Computed values

Compound & Symmetry & Method & Result & measured \\
\hline
orthorhombic ScPoBr & Pmmn & DFT-HSE06 & computed E$_{g}$^dir 1.01 eV; computed E$_{g}$^SOC 0.44 eV; computed lowest direct bandgap including spin-orbit interaction 0.61 eV & - \\
monoclinic Ca$_{2}$EuRuO$_{6}$ & Pc & DFT-r2SCAN & heat of formation -2.55 eV atom⁻¹ & - \\
ottemannite Sn2S3 & Pnma & r²SCAN+rVV10 & cell volume per atom 23.8 A^3/atom & volume = 23.28 Å³/atom (diffraction) \\
gamma′-Ni3Al & Pm-3m & DFT-PBEsol & cell volume per atom 10.9 A^3/atom & - \\